tetragonal AgFeO2 (silver iron oxide) (space group No. 122)
functional: PBEsol
volume: 13 Å³/atom
experiment: AgFeO2 (R-3m): volume = 12.39 Å³/atom (diffraction)

tetragonal Ta2RuB2 (space group No. 128)
functional: r²SCAN
states at Fermi level with spin-orbit coupling: 0.43 per eV per atom
cohesive energy with spin-orbit coupling: 7.44 eV/atom

monoclinic SnZrS2Se2 (space group No. 12)
functional: BEEF-vdW
volume: 27 Å³/atom

monoclinic GaAlTe3 (space group No. 9), fluorine-for-tellurium substitution (F(Te)), site 4a at 0.4 0.08 0.65
functional: r2SCAN+rVV10 with HSE06 band edges
remark: further charges may be stable
zero phonon line (electron capture at charge +1): 0.73 eV
relaxation energy (electron capture at charge +1): 0.71 eV
mean phonon energy (electron capture at charge +1): 19 meV
lower bound on the Huang Rhys factor (electron capture at charge +1): 38.4
classical barrier to nonradiative capture (electron capture at charge +1): 0.00 eV

I4/mmm Mn2Au(001) on Fd-3m LaRh2(100)
functional: r2SCAN+rVV10
work of separation: 3.37 J/m²
shortest distance across: 2.40 Å
contact potential: 0.02 eV

BiIn3Te2 (space group I4/mmm)
functional: PBEsol+SOC
phonon energy below which half of the resistivity at 77 K lies: 7.9 meV

rhombohedral AgGaS2 (silver gallium disulfide) (space group No. 166)
functional: PBEsol
formation energy: -0.4 eV/atom
experiment: AgGaS2 (I-42d): formation enthalpy = -302.8 kJ/mol, or -0.7846 eV/atom (298 K, EMF)

tetragonal BaCo2V2O8 (barium cobalt vanadate) (space group No. 142)
functional: r2SCAN+U
shear modulus: 47 GPa
Young's modulus: 122 GPa

tetragonal Pd14InGa (space group No. 123)
functional: r²SCAN
quadrupole coupling size (Ga): 6.64 MHz
highest NQR line (Ga): 3.32 MHz

tetragonal Mg4PtZn3 (space group No. 123)
functional: r²SCAN
states at the Fermi level: 0.31 per eV per atom

Ca12Ga8Al3Si12AsN36 (space group P1), (100) surface
functional: r²SCAN
surface energy: 1.7 J/m2

trigonal BaNbBiO6 (space group No. 149)
functional: r2SCAN0+SOC
calculated smallest direct gap: 4.096 eV

amorphous Si2N2O, O on N's site
functional: HSE06
remark: this method missed its lab check in oxides; a learned potential made the glass
standard deviation over sites of the vertical level above valence band (charge 0 to +1): 0.66 eV
standard deviation over sites of the vertical level above valence band (charge 0 to -1): 0.73 eV

cubic Co21Ga2B6 (space group No. 225), carbon-for-boron substitution (C(B)), 1 in 6
functional: PET-OMat-S (machine-learned potential)
substitution energy: 1.1 eV

Lu2Ti2O7 (space group C2/m), (001) surface, ending in half a plane of O over Ti, from the bulk band edges
functional: HSE06
surface electron affinity: 2.9 eV

tetragonal Ti4VN4 (space group No. 87)
functional: r²SCAN
log moment slope with log volume: 3.62
hydrostatic bulk modulus: 228 GPa